Simulation summary

When cubic ZnCd3Te4 (space group Pm-3m) is calculated with HSE06 hybrid DFT (remark: without LO-TO splitting), the highest optical phonon frequency at Γ is 120 cm⁻¹.
When orthorhombic SrSc4S6 (space group Cmcm) is calculated with r2SCAN meta-GGA, the spectral width of the hyperbolic regime is 0.62 eV and the average interband contribution to Im(ε) in the 800–2500 nm range is 7.2.
We ran r2SCAN shifted to the HSE06 gap on triclinic CaAl2Si6O16 (space group P1) and found that its long-wavelength limit of the optical refractive index n∞ is 1.51, its clamped-ion dielectric permittivity ε(∞) is 2.27, its refractive index at 589 nm is 1.51, its birefringence Δn at long wavelengths is 0.018, its double refraction for 589 nm light is 0.019 and its constringence is 80.
We ran HSE06+SOC on electrons in the conduction band of monoclinic KSe3 (space group C2) and found that its thermopower at 900 K for a doping level of 1e+18 cm⁻³ is -661 μV K⁻¹, its thermopower at 900 K for a doping level of 1e+19 cm⁻³ is -483 μV K⁻¹, its thermopower at 900 K for a doping level of 1e+20 cm⁻³ is -291 μV K⁻¹ and its thermopower at 900 K for a doping level of 1e+21 cm⁻³ is -114 μV K⁻¹.
When olivine Er2ZnS4 is calculated with r2SCAN meta-GGA, the electron effective mass m* is 0.65 m_e.
We ran HSE06+SOC on the silicon/Ge0.9375Sn0.0625 heterojunction, pseudomorphic on Ge(001) and found that its conduction band offset of the second layer with respect to the first layer is 0.732 eV, its valence band offset of the first layer with respect to the second layer is -0.655 eV, its computed bandgap of the first layer is 0.469 eV and its computed bandgap of the second layer is 0.546 eV.
When triclinic Ge2As2O7 (space group P-1) is calculated with HSE06 hybrid DFT, the formation energy is -1.4 eV atom⁻¹.
We ran r2SCAN meta-GGA on a (10-10)-oriented surface of hexagonal ScAl3C3 (space group P63/mmc) (terminated by Al2C (out of Al3C3), with AlC2 (out of Al3C3) and 2 Sc beneath, from the bulk band edges) and found that its surface ionization energy is 3.9 eV.
We ran r2SCAN+rVV10 on rhombohedral Ca2NiRh (space group R3m) and found that its Ni local moment is 0.20 μB and its Rh local moment is 0.11 μB.
When trigonal Ti4Co2Pt3 (space group P-3m1) is calculated with r2SCAN meta-GGA, the imaginary part of the dielectric constant due to interband transitions at 3 eV is 22 and the imaginary part of the dielectric constant due to interband transitions at 5 eV is 11.
When rock-salt ScS (space group Fm-3m) is calculated with linear response in r2SCAN, the electron-phonon coupling constant is 0.87. Experiment gives it an electron–phonon coupling constant of 0.61 (rocksalt, ceramic, by McMillan's formula, specific heat with McMillan formula).
We ran r2SCAN+U+rVV10 on triclinic NiV2F12 (space group P-1) (remark: without LO-TO splitting) and found that its highest optical phonon frequency at Γ is 796 cm⁻¹.
We ran HSE06 hybrid DFT on C_Ge substitutional impurity at the NiGe(212)∥Ge(001) interface (1.55×10¹⁴ cm⁻²) (remark: another sort of site lies lower; the contact is strongly strained; this method puts another site lower; a lone dopant may differ; an idealized interface; the same calculation in r2SCAN failed its lab check) and found that its segregation energy from bulk Ge is -0.12 eV, its segregation energy from bulk NiGe is -0.94 eV and its partitioning energy (bulk NiGe minus bulk Ge) is 0.81 eV.
When rhombohedral K2GaNpCl6 (space group R3) is calculated with HSE06 hybrid DFT, the computed bandgap is 3.6 eV.
When Sc2Zr3Sb3 (space group P63/mcm) is calculated with r2SCAN meta-GGA, the bare plasma frequency ωpl is 2.25 eV, the root mean square (RMS) electron velocity on the Fermi surface is 2.32 ×10⁵ m/s, the figure of merit ρ0λ is 24.7 ×10⁻¹⁶ Ω m², the min. plasma freq. is 1.87 eV, the max. plasma freq. is 2.85 eV and the resistivity–mean free path product along the best axis is 16.4 ×10⁻¹⁶ Ω m².
When tetragonal Ga2Te5 (space group I4/m) (+0.75% strain applied along the [100] axis) is calculated with HSE06 hybrid DFT, the lowest zone-centre optic mode frequency (negative when imaginary) is 63.93 cm⁻¹.
When orthorhombic silver thiophosphate (010)/trigonal SrMg2N2 (0001) is calculated with r2SCAN+rVV10 with HSE06 band edges, the valence band offset of the film with respect to the substrate is -0.36 eV and the conduction band offset of the film with respect to the substrate is -1.01 eV.
When 6R-CaSi2 (space group R-3m) is calculated with r2SCAN+SOC (remark: The undoped crystal's own electrons and holes change the coefficient by 10 μV/K or more up to 10²¹ per cm³ at 300 K, up to 10²¹ at 600 K and up to 10²¹ at 900 K, and the second set's often at heavier doping and lower temperature too. Those values, of which some even have their sign reversed, hang on the overlap, and on giving electrons and holes the same relaxation time. r2SCAN can close a real gap. HSE06 gives these bands no gap), the intrinsic S at room temperature is -11 μV K⁻¹, the intrinsic S at 600 K is -20 μV K⁻¹ and the intrinsic S at 900 K is -28 μV K⁻¹.
We ran r2SCAN+U on MgFeO(BO3) warwickite and found that its E_hull is 8 meV atom⁻¹ and its density ρ is 3.81 g/cm³.
We ran PBE0 on Ca_Al–Zr_Al in corundum (Al2O3) and found that its transition level ε(2+/+) measured from the VBM is 0.70 eV, its transition level ε(+/0) measured from the VBM is 1.06 eV, its transition level ε(0/−) measured from the VBM is 6.96 eV and its transition level ε(−/2−) measured from the VBM is 8.17 eV.
When tetragonal TaMn2Pt9 (space group P4/mmm) is calculated with r2SCAN meta-GGA, the Mn local moment is 4.15 μB.
We ran r2SCAN meta-GGA on hexagonal Zr10Al3Sb3 (space group P-62m) and found that its nearest-neighbour Zr–Zr distance is 2.78 Å, its Zr–Al nearest-neighbor distance is 2.86 Å and its Zr–Sb nearest-neighbor distance is 2.90 Å.
When tetragonal Mn3Co4Ga (space group P4/mmm) is calculated with SOGGA, the formation energy is -0.1 eV atom⁻¹.
We ran r2SCAN meta-GGA on cubic CrAsS (space group P213) and found that its electric field gradient Vzz at Cr is -0.23 ×10²¹ V/m², its EFG asymmetry (Cr) is 0.00, its magnitude of the Cr quadrupole coupling constant is 0.837 MHz, its highest Cr NQR frequency is 0.419 MHz, its electric field gradient Vzz at As is 36.7 ×10²¹ V/m² and its EFG asymmetry (As) is 0.00.